Computed values

* As2S3 (space group P21/c), sheet, 1 layer: PBE+D3(BJ) energy of cleavage 0.37 J/m2
* thallous formate (space group Cmcm): r2SCAN D<sub>calc</sub> 4.33 g/cm³, atomization energy per atom 4.40 eV/atom
* Sc-Pd-Pt compound Sc<sub>2</sub>PdPt (space group P4/mmm): r2SCAN α<sub>sol</sub> (flat surface) 36 %, −ε<sub>1</sub>/ε<sub>2</sub> at 633 nm 0.94, reflectivity R(λ = 633 nm) 60 %, daylight transmittance at a film thickness of 10 nm 56 %, polarization contrast in reflectance at 633 nm 4 points, middle principal plasma frequency normalised by the highest 0.99
* RuCoSi (ruthenium cobalt silicide) (space group F-43m): PBEsol (remark: without LO-TO splitting) highest optical phonon frequency at Γ 312 cm-1
* NaHf<sub>3</sub>HF<sub>12</sub> (space group C2/c): r2SCAN magnetization M 0.00 μB per atom
* LaAsTe (space group Pnma): r2SCAN mean atomic volume 28.9 Å³/atom [expt.: volume = 28.05 Å³/atom (153 K, diffraction)]
* Sr2CrRuO6 (space group R-3): PBE E<sub>f</sub> -2.11 eV/atom
* lanthanum aluminum germanide (space group I4<sub>1</sub>md), biaxially strained by +3.6% in the (001) plane: revPBE electronic density of states near the Fermi level (within about 0.2 eV) 0.305 states/eV per atom, elastic strain energy 18.83 meV per atom, average in-plane stress (tensile positive) 3.150 GPa
* ReF4 (space group C2/m): r2SCAN mean atomic volume 14.8 Å³/atom
* strontium monouranate (space group Pbcm): r2SCAN D<sub>calc</sub> 7.22 g/cm³, energy above the lowest-energy combination of other phases 19 meV per atom, atomization energy per atom 6.54 eV/atom
* Cu-Be-Zn compound Cu<sub>2</sub>BeZn (space group Fm-3m): r2SCAN D<sub>calc</sub> 7.51 g/cm³, energy above the lowest-energy combination of other phases 69 meV per atom, atomization energy per atom 3.31 eV/atom, DOS(E<sub>F</sub>) 0.24 per eV per atom
* Li-Ca-Ag compound LiCa<sub>2</sub>Ag (space group Fm-3m): r2SCAN E<sub>f</sub> -0.14 eV/atom
* La-Ag compound LaAg (space group Pm-3m), in the ScAg lattice: r2SCAN electronic density of states near the Fermi level (within about 0.2 eV) 0.923 states/eV per atom, Fermi-surface average of v<sub>F</sub> 6.066 10⁵ m/s, direction-averaged ω<sub>p</sub> 7.288 eV, direction-averaged resistivity scaling figure of merit (ρ<sub>0λ</sub>) 6.591 10⁻¹⁶ Ω m²
* Gd-Pd-Bi compound Gd<sub>5</sub>Pd<sub>2</sub>Bi (space group I4/mcm): PBE D<sub>calc</sub> 9.16 g/cm³, energy above the lowest-energy combination of other phases 9 meV per atom, atomization energy per atom 4.23 eV/atom, DOS(E<sub>F</sub>) 1.22 per eV per atom
* Y2TcO5 (space group C2/m): r2SCAN D<sub>calc</sub> 5.59 g/cm³, energy above the lowest-energy combination of other phases -14 meV per atom, atomization energy per atom 6.70 eV/atom
* Mg<sub>3</sub>S<sub>2</sub> (magnesium sulfide) (space group R32): PET-OMat-S (machine-learned potential) mean atomic volume 21.2 Å³/atom
* Sr<sub>2</sub>Ga<sub>2</sub>Se (strontium gallium selenide) (space group R-3m): r2SCAN+rVV10 mean atomic volume 27.3 Å³/atom
* zircon-type yttrium chromate(V): PBEsol E<sub>f</sub> -2.68 eV/atom
* Ca-Ga compound CaGa<sub>2</sub> (space group R-3m): PBEsol mean atomic volume 23.7 Å³/atom
* Al-Cu compound Al<sub>3</sub>Cu (space group Pm-3m): PET-OMAD-S (machine-learned potential) E<sub>f</sub> -0.03 eV/atom
* GeSbAsO<sub>6</sub> (space group P312): HSE06 E<sub>f</sub> -1.33 eV/atom
* sodium orthothiostannate (space group P-42<sub>1</sub>c): r2SCAN+rVV10 low-frequency dielectric constant 7.6
* reidite (ZrSiO4) (space group I41/a): PBE G 100 GPa, elastic modulus 261 GPa [expt.: ZrSiO4 (zircon, I41/amd): shear modulus = 98.5 GPa (293 K, resonant ultrasound spectroscopy), Young's modulus = 165 GPa (ceramic, 298 K)]
* crystal of GaAs grown at anion share 0.52 and a temperature of 750 °C, with beryllium doping of 10^18.85 per cm³: VASP (PBEsol) log₁₀(p/cm⁻³) 18.85, log₁₀(compensating charge density/cm⁻³) 13.4, log10 of the solubility limit in cm⁻³ 20.66, chemical potential excess over saturation -0.811 eV